DFT results

According to r²SCAN, AgAu₆Ge (P4/mmm) has a distance to the convex hull of 92 meV/atom, a cohesive energy of 3.35 eV/atom, an electronic DOS g(EF) of 0.31 per eV per atom, a Sommerfeld parameter γ from the bare DOS at EF of 5.92 mJ/(mol K²), a ρ_calc of 16.05 g cm⁻³ and a spin-orbit-corrected formation energy per atom of 0.065 eV/atom.
According to r2SCAN+rVV10, BaSnAs (P4/nmm) has a distance to the convex hull of 47 meV/atom, a cohesive energy of 3.82 eV/atom, an electronic DOS g(EF) of 0.37 per eV per atom, a Sommerfeld parameter γ from the bare DOS at EF of 2.58 mJ/(mol K²), a ρ_calc of 5.43 g cm⁻³ and a spin-orbit-corrected formation energy per atom of -0.901 eV/atom.
According to r²SCAN, LaScPd (P4/nmm) has a distance to the convex hull of 6 meV/atom, a cohesive energy of 4.64 eV/atom, an electronic DOS g(EF) of 1.09 per eV per atom, a Sommerfeld parameter γ from the bare DOS at EF of 7.68 mJ/(mol K²) and a ρ_calc of 6.37 g cm⁻³.
According to r²SCAN, EuNiIn₄ (Cmcm) has a distance to the convex hull of 0.0 meV/atom, a cohesive energy of 3.17 eV/atom, an electronic DOS g(EF) of 0.39 per eV per atom, a Sommerfeld parameter γ from the bare DOS at EF of 5.52 mJ/(mol K²) and a ρ_calc of 8.17 g cm⁻³.
At the r²SCAN level, Ca₂ScPt₇P₃ (I-4m2) shows a distance to the convex hull of 0.0 meV/atom, a cohesive energy of 5.62 eV/atom, an electronic DOS g(EF) of 0.29 per eV per atom, a Sommerfeld parameter γ from the bare DOS at EF of 9.0 mJ/(mol K²), a ρ_calc of 11.87 g cm⁻³ and a spin-orbit-corrected formation energy per atom of -1.121 eV/atom.
At the r²SCAN level, ordered LaZn₂Ge₁.₅Si₀.₅ (P-4m2) shows a distance to the convex hull of 45 meV/atom, a cohesive energy of 3.49 eV/atom, an electronic DOS g(EF) of 0.24 per eV per atom, a Sommerfeld parameter γ from the bare DOS at EF of 2.80 mJ/(mol K²) and a ρ_calc of 6.65 g cm⁻³.
At the r²SCAN level, Ta₆W₅Cr (Immm) shows a distance to the convex hull of 31 meV/atom, a cohesive energy of 7.65 eV/atom, an electronic DOS g(EF) of 0.58 per eV per atom, a Sommerfeld parameter γ from the bare DOS at EF of 16.3 mJ/(mol K²), a ρ_calc of 17.11 g cm⁻³ and a spin-orbit-corrected formation energy per atom of -0.057 eV/atom.
According to r²SCAN, Y₂Pd₆Si (Fm-3m) has a distance to the convex hull of 51 meV/atom, a cohesive energy of 5.06 eV/atom, an electronic DOS g(EF) of 0.37 per eV per atom, a Sommerfeld parameter γ from the bare DOS at EF of 7.83 mJ/(mol K²) and a ρ_calc of 8.85 g cm⁻³.
According to r2SCAN+rVV10, Cs3CeCu2Cl9 (P-3m1) has a distance to the convex hull of 10 meV/atom, a cohesive energy of 3.74 eV/atom, an electronic DOS g(EF) of 0.70 per eV per atom, a Sommerfeld parameter γ from the bare DOS at EF of 24.9 mJ/(mol K²) and a ρ_calc of 4.01 g cm⁻³.
According to r²SCAN, Ta₄SnB₃ (P6₃/mmc) has a distance to the convex hull of 102 meV/atom, a cohesive energy of 7.29 eV/atom, an electronic DOS g(EF) of 0.22 per eV per atom, a Sommerfeld parameter γ from the bare DOS at EF of 4.08 mJ/(mol K²), a ρ_calc of 12.89 g cm⁻³ and a spin-orbit-corrected formation energy per atom of -0.588 eV/atom.
According to r²SCAN, LaY₂S₃ (P-3m1) has a distance to the convex hull of 0.0 meV/atom, a cohesive energy of 5.83 eV/atom, an electronic DOS g(EF) of 0.48 per eV per atom, a Sommerfeld parameter γ from the bare DOS at EF of 6.78 mJ/(mol K²) and a ρ_calc of 5.08 g cm⁻³.
At the r2SCAN+U level, Rb₂Cu₃CrF₁₂ (C2/m) shows a distance to the convex hull of 6 meV/atom, an electronic DOS g(EF) of 0.20 per eV per atom, a Sommerfeld parameter γ from the bare DOS at EF of 8.5 mJ/(mol K²) and a ρ_calc of 4.04 g cm⁻³.
At the r²SCAN level, La₆Mg₅Sb (Cmmm) shows a distance to the convex hull of 55 meV/atom, a cohesive energy of 3.21 eV/atom, an electronic DOS g(EF) of 0.78 per eV per atom, a Sommerfeld parameter γ from the bare DOS at EF of 22.1 mJ/(mol K²), a ρ_calc of 4.77 g cm⁻³ and a spin-orbit-corrected formation energy per atom of -0.317 eV/atom.
At the r²SCAN level, Ti₂FeRh (P4/mmm) shows a distance to the convex hull of 37 meV/atom, a cohesive energy of 5.39 eV/atom, an electronic DOS g(EF) of 0.65 per eV per atom, a Sommerfeld parameter γ from the bare DOS at EF of 6.16 mJ/(mol K²) and a ρ_calc of 7.47 g cm⁻³.
At the r²SCAN level, YNi₂RuB (P4/mmm) shows a distance to the convex hull of 28 meV/atom, a cohesive energy of 5.63 eV/atom, an electronic DOS g(EF) of 0.16 per eV per atom, a Sommerfeld parameter γ from the bare DOS at EF of 1.95 mJ/(mol K²) and a ρ_calc of 8.01 g cm⁻³.
At the r²SCAN level, Fe₃GaB (C2/m) shows a distance to the convex hull of 84 meV/atom, a cohesive energy of 4.71 eV/atom, an electronic DOS g(EF) of 0.37 per eV per atom, a Sommerfeld parameter γ from the bare DOS at EF of 4.40 mJ/(mol K²) and a ρ_calc of 7.47 g cm⁻³.
At the r²SCAN level, ScW₂Al₄ (I4/mmm) shows a distance to the convex hull of 18 meV/atom, a cohesive energy of 5.20 eV/atom, an electronic DOS g(EF) of 0.41 per eV per atom, a Sommerfeld parameter γ from the bare DOS at EF of 6.86 mJ/(mol K²), a ρ_calc of 7.49 g cm⁻³ and a spin-orbit-corrected formation energy per atom of -0.291 eV/atom.
At the r²SCAN level, Mn₂Au₈Zn (C2/m) shows a distance to the convex hull of 26 meV/atom, a cohesive energy of 3.41 eV/atom, an electronic DOS g(EF) of 0.26 per eV per atom, a Sommerfeld parameter γ from the bare DOS at EF of 6.8 mJ/(mol K²), a ρ_calc of 15.71 g cm⁻³ and a spin-orbit-corrected formation energy per atom of -0.206 eV/atom.
In the lab, Ta3Sb (Pm-3n) shows a Sommerfeld coefficient of 4.28 mJ/(mol K²) (in a somewhat non-stoichiometric sample, from the heat capacity, on a sintered polycrystal). At the r²SCAN level, Ta₃Sb (Pm-3n) shows a distance to the convex hull of 0.0 meV/atom, a cohesive energy of 6.77 eV/atom, an electronic DOS g(EF) of 0.30 per eV per atom, a Sommerfeld parameter γ from the bare DOS at EF of 2.80 mJ/(mol K²), a ρ_calc of 15.08 g cm⁻³ and a spin-orbit-corrected formation energy per atom of -0.174 eV/atom.
At the r²SCAN level, Ti₆NiPt₅ (C2/m) shows a distance to the convex hull of 36 meV/atom, a cohesive energy of 5.98 eV/atom, an electronic DOS g(EF) of 0.64 per eV per atom, a Sommerfeld parameter γ from the bare DOS at EF of 18.0 mJ/(mol K²), a ρ_calc of 12.15 g cm⁻³ and a spin-orbit-corrected formation energy per atom of -0.873 eV/atom.
At the r²SCAN level, Ru₃S₈ (R-3) shows a distance to the convex hull of 84 meV/atom, a cohesive energy of 4.36 eV/atom, an electronic DOS g(EF) of 0.50 per eV per atom, a Sommerfeld parameter γ from the bare DOS at EF of 12.9 mJ/(mol K²) and a ρ_calc of 5.08 g cm⁻³.
At the r²SCAN level, Cu₄AgSn (F-43m) shows a distance to the convex hull of 51 meV/atom, a cohesive energy of 3.57 eV/atom, an electronic DOS g(EF) of 0.39 per eV per atom, a Sommerfeld parameter γ from the bare DOS at EF of 5.46 mJ/(mol K²), a ρ_calc of 9.38 g cm⁻³ and a spin-orbit-corrected formation energy per atom of 0.053 eV/atom.
According to r²SCAN, La₆FeCu₂ (P2₁/c) has a distance to the convex hull of 127 meV/atom, a cohesive energy of 3.95 eV/atom, an electronic DOS g(EF) of 1.03 per eV per atom, a Sommerfeld parameter γ from the bare DOS at EF of 21.96 mJ/(mol K²) and a ρ_calc of 6.28 g cm⁻³.
At the r²SCAN level, Ca2Mg5Zn4 (Immm) shows a distance to the convex hull of 58 meV/atom, a cohesive energy of 1.81 eV/atom, an electronic DOS g(EF) of 0.44 per eV per atom, a Sommerfeld parameter γ from the bare DOS at EF of 11.3 mJ/(mol K²) and a ρ_calc of 3.20 g cm⁻³.